DFT results

r2SCAN shifted to the HSE06 gap run on CuScS2 in Pnma, orthorhombic finished: n(0) = 2.83, electronic part of the relative permittivity (ε_el) = 7.99, refractive index at a wavelength of 589 nm = 3.21, birefringence in the long-wavelength limit = 0.162, birefringence (λ = 589 nm) = 0.269, energy at which direct absorption first reaches 1 per micrometre = 2.55 eV
r2SCAN shifted to the HSE06 gap run on BaMnPtO6 in P312, trigonal finished: n(0) = 2.80, electronic part of the relative permittivity (ε_el) = 7.81, birefringence in the long-wavelength limit = 0.558, birefringence (λ = 589 nm) = 0.986, energy at which direct absorption first reaches 1 per micrometre = 1.56 eV
r2SCAN+U shifted to the HSE06 gap run on CoMnP4O12 in C2/c, monoclinic finished: n(0) = 1.62, electronic part of the relative permittivity (ε_el) = 2.62, refractive index at a wavelength of 589 nm = 1.63, birefringence in the long-wavelength limit = 0.026, birefringence (λ = 589 nm) = 0.027, Abbe number V_d = 74
r2SCAN shifted to the HSE06 gap run on silver gallium sulfide (AgGaS2) in Pmn2_1, orthorhombic finished: n(0) = 2.65, electronic part of the relative permittivity (ε_el) = 7.00, refractive index at a wavelength of 589 nm = 2.84, birefringence in the long-wavelength limit = 0.035, birefringence (λ = 589 nm) = 0.281, energy at which direct absorption first reaches 1 per micrometre = 0.87 eV; vs observed: AgGaS2 (I-42d): electronic permittivity = 5.7 (optical reflectivity), size of the birefringence = 0.054 (at 10600 nm); AgGaS2 (chalcopyrite, I-42d): refractive index = 2.4